## Au₂BiSn in P6̄m2
r2SCAN meta-GGA results
volume: 24.5 Å³ per atom

## LiAlGe in F4̄3m
DFT-LDA results
volume: 17.2 Å³ per atom
measured: volume 17.81 Å³/atom (293 K, diffraction)

## ordered Sn₀.₅Ge₀.₂₅Si₀.₂₅ in P4̄m2
GFN1-xTB (tight binding) results
volume: 27.9 Å³ per atom

## MoVC₂ in R3̄m
optB88-vdW results
volume: 9.8 Å³ per atom